BaCaMgTe3 in Cmcm by hybrid DFT (HSE06) → calculated band gap 2.24 eV
CsNdS2 in P6_3/mmc by hybrid DFT (HSE06) (remark: 4f levels left out) → calculated band gap 3.00 eV
zinc-blende BeSe in F-43m, uniaxial strain ∥ [110]: -2.4% by B3LYP → calculated band gap 3.90 eV; vs experiment: unstrained BeSe (F-43m): band gap 4.0 eV
MgGaSbTe in R3m by r2SCAN+rVV10 → calculated band gap 0.77 eV
VRuO3 in R3c by DFT-PBE → calculated band gap 0.00 eV
Na3As-type Li3P, under biaxial strain of -2% in the (0001) plane by DFT-PBEsol → calculated band gap 0.48 eV
3C-SiC in F-43m, +0.5% biaxial strain in the (001) plane by HSEsol → calculated band gap 2.10 eV; vs experiment: unstrained SiC (F-43m): band gap 2.3 eV
TaNbO5 in P2/m, -2.25% uniaxial strain along [010] by HSE06@PBE → calculated band gap 4.69 eV
CdP2 in Pna2_1 by r2SCAN+rVV10 → calculated band gap 1.59 eV; vs experiment: CdP2 (P43212): band gap 2.02 eV (single crystal, 293 K)
PbIn2S4 in Pnma by G0W0 with spin-orbit coupling → calculated band gap 2.15 eV
MgHgCl4 in P-4m2 by DFT (LDA) → calculated band gap 2.12 eV
zinc-blende ZnS by DFT-PBEsol → calculated band gap 2.10 eV; vs experiment: band gap 3.8 eV (sphalerite, p-type)
Cs2NiH6 in P-3m1 by r2SCAN+rVV10 → calculated band gap 3.32 eV
Na2TiO3 in C2/c by evGW0 → calculated band gap 6.89 eV
Mg5InGa in Ima2 by DFT (r2SCAN) → calculated band gap 0.00 eV
CsK2P11 in R32 by hybrid DFT (HSE06) → calculated band gap 2.67 eV
ScNiAs in F-43m by HSE06 with spin-orbit coupling → calculated band gap 0.68 eV
Sc2CuGa3 in I-42d by HSE06 with spin-orbit coupling → calculated band gap 0.00 eV
SrBeO2 in R-3c by DD-r2SCANH with spin-orbit coupling → calculated band gap 7.25 eV
AuSn2 in Fm-3m by WC → calculated band gap 0.00 eV; vs experiment: AuSn2 (Pbca): band gap 0 eV (a metal, no gap)
Cs2AgBiCl6 in P4/mmm by HSEsol → calculated band gap 1.33 eV; vs experiment: Cs2AgBiCl6 (elpasolite (double perovskite), Fm-3m): band gap 2.77 eV (powder, indirect)
RbBiS2 in R-3m by mBJ → calculated band gap 2.15 eV; vs experiment: band gap 1.36 eV (300 K, thermal gap)
BaSr2Ta2O8 in R-3m by hybrid DFT (HSE06) → calculated band gap 5.86 eV
SnPbSSe, sheet by DFT (LDA) → calculated band gap 1.01 eV
BiCdO2I in P2_1/m by hybrid DFT (HSE06) → calculated band gap 3.02 eV; vs experiment: BiCdO2I (alloy, I4/mmm): band gap 2.52 eV (nanostructure, optical absorption edge)
ScOBr in Pmmn by hybrid DFT (HSE06) → calculated band gap 4.81 eV
Au2CdMnCl6 in R3 by HSE03 → calculated band gap 2.70 eV
Ba2LaSbO6 in Fm-3m by DD-r2SCANH with spin-orbit coupling → calculated band gap 7.01 eV
YbCl2 in Pnnm by hybrid DFT (HSE06) → calculated band gap 3.36 eV
SiGe in P3m1 by DFT-PBEsol → calculated band gap 0.48 eV; vs experiment: Si0.5Ge0.5 (alloy, amorphous): optical gap 1.45 eV (film, hydrogenated a-Si,Ge:H, about 50 at.% Ge, glow discharge, Tauc plot)
Cs2LiTlF6 in Fm-3m by DFT-PBEsol → calculated band gap 3.57 eV
SrB6O10 in P1 by r2SCAN+rVV10 → calculated band gap 6.46 eV